First-principles data

Q: What does r2SCAN+rVV10 give for gallium(I) tetrachloroaluminate in Pnna (remark: without LO-TO splitting)?
A: The highest-frequency Γ mode without LO–TO splitting is 509 cm^-1.

Task: estimate the PET-OMAD-S (machine-learned potential) result for RbScO<sub>2</sub> in P6<sub>3</sub>/mmc (pressurized to 3 GPa) (remark: without LO-TO splitting).
Answer: highest-frequency Γ mode without LO–TO splitting 608 cm^-1

Q: What does PET-OMat-S (machine-learned potential) give for Ba<sub>3</sub>Mo<sub>2</sub>O<sub>9</sub> in R-3m (remark: without LO-TO splitting)?
A: The highest-frequency Γ mode without LO–TO splitting is 771 cm^-1.

Q: What does r2SCAN+rVV10 give for Rb<sub>2</sub>P<sub>3</sub> in Fmmm (remark: without LO-TO splitting)?
A: The highest-frequency Γ mode without LO–TO splitting is 521 cm^-1.

Q: What does r2SCAN+rVV10 give for Ba<sub>5</sub>CaTe<sub>6</sub> in C2/m (remark: without LO-TO splitting)?
A: The highest-frequency Γ mode without LO–TO splitting is 142 cm^-1.

Q: What does HISS give for GdVO4 in P4/nbm (-3% uniaxial strain along [110], other dimensions held) (remark: without LO-TO splitting)?
A: The highest-frequency Γ mode without LO–TO splitting is 895 cm^-1.
When unstrained GdVO4 (I41/a) is measured, the highest zone-centre phonon is 830 cm⁻¹ (Raman).

Task: estimate the r2SCAN+rVV10 result for Ba<sub>2</sub>GaSbO in P2<sub>1</sub>/m (remark: without LO-TO splitting).
Answer: highest-frequency Γ mode without LO–TO splitting 479 cm^-1

Task: estimate the DFT (PBEsol) result for LuAlSi<sub>2</sub>O<sub>7</sub> in C2 (remark: without LO-TO splitting).
Answer: highest-frequency Γ mode without LO–TO splitting 999 cm^-1

Q: What does WC give for Rb<sub>2</sub>AuF in Cmcm (remark: without LO-TO splitting)?
A: The highest-frequency Γ mode without LO–TO splitting is 245 cm^-1.

Q: What does r2SCAN meta-GGA give for IrRhPt<sub>10</sub> in I4/mmm (biaxially strained by +1.5% in the (001) plane) (remark: without LO-TO splitting)?
A: The highest-frequency Γ mode without LO–TO splitting is 201 cm^-1.

Task: estimate the rVV10 result for Ge<sub>4</sub>SF<sub>6</sub> in R3 (pressurized to 3 GPa) (remark: without LO-TO splitting).
Answer: highest-frequency Γ mode without LO–TO splitting 423 cm^-1

Task: estimate the r2SCAN meta-GGA result for Sc<sub>2</sub>CS in R3m (ε<sub>biax</sub> = +2% in the (0001) plane, all other strains zero) (remark: without LO-TO splitting).
Answer: highest-frequency Γ mode without LO–TO splitting 524 cm^-1

Task: estimate the r2SCAN+rVV10 result for Sr<sub>9</sub>As<sub>4</sub>S<sub>15</sub> in R3m (remark: without LO-TO splitting).
Answer: highest-frequency Γ mode without LO–TO splitting 369 cm^-1

Q: What does MACE-MPA-0 (machine-learned potential) give for Gd<sub>3</sub>NiAg<sub>2</sub> in P4/mmm (remark: without LO-TO splitting)?
A: The highest-frequency Γ mode without LO–TO splitting is 112 cm^-1.

Task: estimate the DFT (PBEsol) result for Ba<sub>2</sub>BiTaO<sub>6</sub> in R-3 (remark: without LO-TO splitting).
Answer: highest-frequency Γ mode without LO–TO splitting 763 cm^-1

Task: estimate the DFT-LDA result for V<sub>3</sub>Mo in Fm-3m (remark: without LO-TO splitting).
Answer: highest-frequency Γ mode without LO–TO splitting 293 cm^-1

Q: What does SOGGA give for tellurium dioxide in Fdd2 (remark: without LO-TO splitting)?
A: The highest-frequency Γ mode without LO–TO splitting is 701 cm^-1.
In the lab, TeO2 (P43212) shows a highest zone-centre phonon of 786 cm⁻¹ (single crystal, 85 K, Raman scattering).

Task: estimate the r2SCAN+rVV10 result for platinum diselenide in R-3m (remark: without LO-TO splitting).
Answer: highest-frequency Γ mode without LO–TO splitting 231 cm^-1

Q: What does r2SCAN meta-GGA give for MgHg<sub>2</sub>SeTe<sub>2</sub> in Immm (remark: without LO-TO splitting)?
A: The highest-frequency Γ mode without LO–TO splitting is 194 cm^-1.

Task: estimate the DFT (PBEsol) result for BaCaAs<sub>2</sub> in P-6m2 (ε = +2% along [1-100], all other strain components zero) (remark: without LO-TO splitting).
Answer: highest-frequency Γ mode without LO–TO splitting 220 cm^-1

Q: What does SevenNet-0 (machine-learned potential) give for Zr3Ni2Cu in P4/mmm (remark: without LO-TO splitting)?
A: The highest-frequency Γ mode without LO–TO splitting is 150 cm^-1.

Task: estimate the r2SCAN meta-GGA result for alpha-RbN3 in I4/mcm (remark: without LO-TO splitting).
Answer: highest-frequency Γ mode without LO–TO splitting 2101 cm^-1
Experimentally, RbN3 (I4/mcm) has a highest zone-centre phonon of 2008 cm⁻¹ (infrared).

Task: estimate the r2SCAN meta-GGA result for YGa3N4 in I-42m (remark: without LO-TO splitting).
Answer: highest-frequency Γ mode without LO–TO splitting 645 cm^-1

Q: What does r2SCAN+U give for LuV<sub>2</sub>O<sub>6</sub> in P-1 (remark: without LO-TO splitting)?
A: The highest-frequency Γ mode without LO–TO splitting is 880 cm^-1.